According to DFT-r2SCAN, CuPtWO6 (Pc) has an energy above hull of 71 meV/atom, a cohesive energy of 5.18 eV/atom, a density of 9.13 g/cm³ and a formation energy with spin-orbit coupling of -1.343 eV/atom. At the optB86b-vdW level, orthorhombic VOCl (Pmmn) shows a lattice constant a of 3.261 Å, a lattice constant b of 3.746 Å and a lattice constant c of 7.895 Å. As measured, VOCl (Pmmn) has a = 3.3, b = 3.78, c = 7.91 Å (diffraction, on the paper's own axes). According to DFT-PBEsol, the neutral point defect Vac_Nb in tetragonal intermetallic Ti₃Nb₂ (I4/mmm) (25-atom host supercell, Nb-rich regime) has a formation energy of 1.40 eV. According to DFT-r2SCAN, monoclinic intermetallic FeCo₄ (C2/m) has a volume of 11.1 Å³/atom. At the r²SCAN+rVV10 level, a LaRh₂(100)/Hf₅Al₃N(10-10) junction shows a work of separation of 3.76 J/m², a shortest distance across of 2.41 Å and a contact potential of -0.709 eV. At the DFT-r2SCAN level, orthorhombic strontium indium germanide Sr₄InGe₃ (Pmm2) shows an interband ε2 (3 eV) of 11 and an interband ε2 (5 eV) of 5.3. At the r²SCAN+rVV10 level, RuAl(110) on SrO-ended SrTiO3(001) (cubic perovskite structure) (remark: this method failed its lab check) shows a work of separation of 0.93 J/m², a work of adhesion (at most twice the metal's surface energy) of 0.93 J/m² and a contact angle of 131 degrees. According to DFT-r2SCAN, tetragonal HgCd(SCN)₄ (I-4) has a rms displacement along one axis at 298 K (Hg) of 0.198 Å, a rms displacement along one axis at 298 K (Cd) of 0.206 Å, a rms displacement along one axis at 298 K (C) of 0.196 Å, a rms displacement along one axis at 298 K (N) of 0.237 Å and a rms displacement along one axis at 298 K (S) of 0.204 Å.